Computed values

With r2SCAN+U, we obtain for Nd2CoAlO6 [R-3, rhombohedral] (temperature: 300) a largest eigenvalue of κ_lat (r2SCAN+U, phonon BTE, T = 300 K) of 6.11 W/m·K, an orientation-averaged κph at 300 K with all elements monoisotopic (Boltzmann transport, r2SCAN with a Hubbard U correction) of 4.87 W/m·K, a Γ_4ph/Γ_total of heat-carrying phonons at 300 K (r2SCAN+U, BTE) of 14 % and a r2SCAN+U BTE phonon MFP at 50% thermal conductivity accumulation at 300 K of 19.5 nm. With PET-MAD-S 1.6 (machine-learned potential), we obtain for Sc2InN3 [P4/mmm, tetragonal] a bulk modulus of 192 GPa. Calculations on Ba2EuCu3O7 [Pmmm] with r²SCAN yield a largest site-resolved magnetic moment of 6.02 μB, a spontaneous magnetization of 0.00 T, an unsigned degree of spin polarisation at EF of 0.0 % and a min(E_non-FM) − EFM of -54 meV per magnetic atom. With PBEsol, we obtain for MnCoPdNi [Pmm2, orthorhombic] a V/N of 12.2 Å³ per atom. With HSE06 with spin-orbit coupling, we obtain for Cs2Te2O5 [Imm2, orthorhombic] an Eg (HSE06+SOC) of 2.82 eV, a HSE06 spin splitting at the valence band maximum of 18 meV, a Rashba spin-orbit coupling parameter at the top of the valence band in HSE06 of 0.29 eV Å, a fraction of the valence-band-edge spin texture along a single axis (HSE06) of 65 %, an overall proportion of VBM spin polarization along one axis from HSE06 of 65 % and a CBM spin splitting (HSE06) of 17 meV. With PBE0, we obtain for KB2F7 [R-3m, rhombohedral] a theoretical E_gap of 10.58 eV. Experiment gives Sr2CaIrO6 (P21/c) an ordered moment of 1.33 μB (for Ir, by neutron diffraction). Calculations on double perovskite Sr2CaIrO6 with r²SCAN yield a largest site-resolved magnetic moment of 1.17 μB, a spontaneous magnetization of 0.00 T and a min(E_non-FM) − EFM of -42 meV per magnetic atom. With r2SCAN+U, we obtain for Li2TlFeF6 [R-3, rhombohedral] (remark: the magnetic order is undecided) a largest site-resolved magnetic moment of 4.10 μB, a spontaneous magnetization of 0.00 T and a min(E_non-FM) − EFM of 0.0 meV per magnetic atom. When Ac2O3 (P-3m1) is measured, the density is 9.19 g/cm³ (hexagonal La2O3 type, X-ray diffraction). With r2SCAN+rVV10, we obtain for Ac2O3 (actinium oxide) [P-3m1, trigonal] a mass density of 9.21 g/cc, an energy relative to competing phases of -476 meV/atom and a cohesive energy of 6.90 eV atom⁻¹. Calculations on ordered Na0.25Li0.75Cl [Pm-3m, cubic] with PBE yield a mass density of 2.05 g/cc, an energy relative to competing phases of 51 meV/atom and a cohesive energy of 3.27 eV atom⁻¹. With PET-OMAD-S (machine-learned potential), we obtain for Ca2Ge (dicalcium germanide) [Fm-3m, cubic] a longitudinal sound speed in the polycrystalline material of 4.485 km/s, a polycrystalline transverse sound velocity of 2.538 km/s and a Debye temperature ΘD from the average sound velocity of 270.5 K. With r²SCAN, we obtain for Pt3Te2Se4 [C2/m, monoclinic] a mass density of 8.45 g/cc and an energy relative to competing phases of 15 meV/atom. Calculations on PbNb2CCl2 [P-3m1, trigonal] with r2SCAN+rVV10, for the best-conducting or the mean polarisation yield a ħω_p of the lowest plasmon (most conductive polarisation or polarisation average) of 10.19 eV. Calculations on a sheet of NbSeTe [P63mc] (3 layers) with PBE+D3(BJ) yield an energy of cleavage of 0.64 J/m². With r2SCAN+rVV10, we obtain for Ca5Pd3Sb2 [R-3m] a V/N of 23.7 Å³ per atom. With r²SCAN, we obtain for LuCuO2 [P63/mmc] a net magnetization of 0.00 μB/atom. Calculations on BGaAs2 [P-4m2, tetragonal] with HSE06 yield a theoretical E_gap of 1.03 eV. With PBE, we obtain for MgBeSi2N4 [Pc, monoclinic] a bulk modulus of 183 GPa. With r²SCAN, we obtain for YbCuAs [P-62m] a net magnetization of 0.00 μB/atom. With r2SCAN+rVV10, we obtain for LuIrSn [P-62m, hexagonal] a fraction of incident solar radiation absorbed by a flat surface of 51 %, a −Re(ε)/Im(ε) at a wavelength of 633 nm of 0.00, a reflectance at 633 nm of 35 % and a reflectance contrast between polarisations at 633 nm of 4 points. Calculations on AgO (silver(II) oxide) [P42/mmc, tetragonal] with r²SCAN yield a net magnetization of 0.00 μB/atom. With r2SCAN+U, we obtain for CsFe2F7 [P4/mbm, tetragonal] a mass density of 4.03 g/cc. Calculations on Li5Zn4 [P-3m1, trigonal] with anisotropic Eliashberg theory in PBEsol yield a Tc obtained by solving the anisotropic Eliashberg equations of 0.6 K. With r²SCAN, we obtain for Cs4CoO2I [Immm, orthorhombic] a mass density of 3.67 g/cc, an energy relative to competing phases of 88 meV/atom, a cohesive energy of 3.03 eV atom⁻¹ and a Fermi-level density of states of 0.33 per eV per atom. Calculations on Na5Mg2Sb6 [P4mm, tetragonal] (without spin polarization) with r²SCAN yield a mass density of 4.05 g/cc, a cohesive energy of 2.28 eV atom⁻¹ and a Fermi-level density of states of 0.281 per eV per atom. With LDA, we obtain for IrAu [Pm-3m, cubic] a V/N of 15.3 Å³ per atom. With PBEsol+DMFT at 600 K with a fixed double counting, we obtain for Mn2FeAl [P4mm, tetragonal] (double counting: fixed, kelvin: 600) a percentage of magnetic-ion-derived states at the poorer edge of the DMFT gap Eg, reported as 0 if Eg is zero or set by a wide band of 0.0 %. Calculations on CrSeBr [Pmmn] (transition: Curie) with r2SCAN+rVV10 fit to orders yield a Weiss constant from a fit to ordered spin states of 336 K, a magnon bandwidth from energy mapping of 80 meV and a Dsw (energy-mapping method) of 63 meV Å². Calculations on a 2D sheet of ordered MoSe0.5S1.5 [Cm, monoclinic] (2-layer-thick film) with PBE+D3(BJ) yield an energy of cleavage of 0.56 J/m². Calculations on CsCoF4 [P4/mmm, tetragonal] with r2SCAN+U yield a mass density of 4.49 g/cc. With HSE06, we obtain for Bi2UO6 [P-3m1] a theoretical E_gap of 2.65 eV. With VASP (PBEsol with hybrid band edges), we obtain for zinc-doped GaSb with a dopant concentration of 10^19.3 cm⁻³, annealed at 400 °C after growth at 600 °C, an anion share of 0.85 and a hydrogen partial pressure of 10^−1 bar a log10 of the hole concentration in cm⁻³ of 19.30, a log₁₀ of the solubility C_sol in cm⁻³ of 20.36 and a supersaturation (μ − μ_sat) of -0.498 eV.